At the GFN1-xTB (tight binding) level, bcc elemental tin (under an applied pressure of 4.5 GPa) shows a volume of 19 Å³/atom. In the lab, Sn (I41/amd) at ambient pressure shows a volume of 27.06 Å³/atom (298 K, diffraction).
At the DFT-r2SCAN level, LaNi4Al8 (space group I4/mmm, no. 139) shows a reflectance (450 nm) of 52 %, a reflectance (550 nm) of 51 %, a reflectance (633 nm) of 50 % and a reflectance (650 nm) of 51 %.
According to MACE-MPA-0 (machine-learned potential), Ta2W3Ni (space group R-3m) has a volume of 16 Å³/atom.
At the PBEsol+DMFT at 600 K with U = 7.2 eV and a fixed double counting, paramagnetic level, NiPd6InTe (space group C2/m) (u: 7.2, double counting: fixed, bands: pbesol, kelvin: 600) shows a paramagnet's gap by DMFT of 0.0 eV, a paramagnet's largest lasting local moment along one axis by DMFT of 0.82 μB and a largest instantaneous local moment along one axis by DMFT of 1.07 μB.
According to r2SCAN+rVV10, tetragonal FePt(001) on top of CsCl-type TiRe(100) has a work of separation of 5.07 J/m², a shortest distance across of 2.37 Å and a contact potential of -0.236 eV.
At the mTASK level, Ba3Bi2Se6 (space group R-3m, no. 166) shows a hole mass (harmonic mean over directions) of 0.609 m_e.
At the DFT-r2SCAN level, substitutional silver on the copper site (AgCu) in Sc4PtCu2Al (space group R-3m, no. 166) (1 out of 8) shows a density of states within about 0.4 eV of the Fermi level of 0.613 states/eV per atom.
At the DFT-r2SCAN level, Ag3Cd4 (space group Immm, no. 71) shows a volume of 19 Å³/atom.
At the r2SCAN with HSE06 band edges level, substitutional chlorine on the sulfur site (Cl(S)) in sulvanite Cu3VS4 shows a transition level above valence band (+1/0) of 0.88 eV, a transition level below conduction band (+1/0) of 1.15 eV, a transition level above valence band (0/-1) of 1.75 eV and a transition level below conduction band (0/-1) of 0.29 eV.
At the r2SCAN with HSE06 band edges level, a vacancy on the silicon sublattice (VSi) in TiSi2O6 (space group C2/c, no. 15) shows a transition level above valence band (-1/-2) of 3.45 eV, a transition level below conduction band (-1/-2) of 1.77 eV, a transition level above valence band (-2/-3) of 4.23 eV, a transition level below conduction band (-2/-3) of 0.98 eV, a transition level above valence band (-3/-4) of 4.48 eV and a transition level below conduction band (-3/-4) of 0.73 eV.
According to r2SCAN with HSE06 band edges, a vacancy on the barium sublattice (VBa) in barium disulfate (space group P-1, no. 2) (1h position, fractional coordinates 0.5, 0.5, 0.5) (remark: further charges may be stable; From another starting structure this defect rearranged the whole cell, so a lower form exists, its energies are upper limits, and its levels may be wrong) has a transition level above valence band (-1/-2) of 3.17 eV and a transition level below conduction band (-1/-2) of 3.85 eV.
According to r2SCAN+rVV10, BaSrMgSbP (space group Cmc21) (at 300 K) has a median free path (heat carriers) of 32 nm, a median speed (heat carriers) of 1.9 km/s and a median lifetime (heat carriers) of 17 ps.
According to DFT-r2SCAN, PrPdGa (space group Pnma) has a states at the Fermi level of 0.58 per eV per atom.
At the DFT-r2SCAN level, Ni2MnAl (space group P4/mmm, no. 123) shows a reflectance (450 nm) of 44 %, a reflectance (550 nm) of 47 %, a reflectance (633 nm) of 53 % and a reflectance (650 nm) of 54 %.
According to r2SCAN with HSE06 band edges, a native oxygen interstitial (O(i)) in Ca5ZnO6 (space group C2/m, no. 12) has a zero phonon line (hole capture at charge -1) of 3.05 eV, a relaxation energy (hole capture at charge -1) of 2.00 eV, a mean phonon energy (hole capture at charge -1) of 34 meV, a lower bound on the Huang Rhys factor (hole capture at charge -1) of 58.0, a classical barrier to nonradiative capture (hole capture at charge -1) of 0.14 eV and an emission peak if radiative (hole capture at charge -1) of 1.05 eV.
According to DFT-r2SCAN, PdCu4Al5 (space group P4/mmm, no. 123) has an interband ε2 (0.5 eV) of 53, an interband ε2 (0.75 eV) of 55, an interband ε2 (1 eV) of 37, an interband ε2 (1.25 eV) of 36, an interband ε2 (1.5 eV) of 34 and an interband ε2 (2 eV) of 28.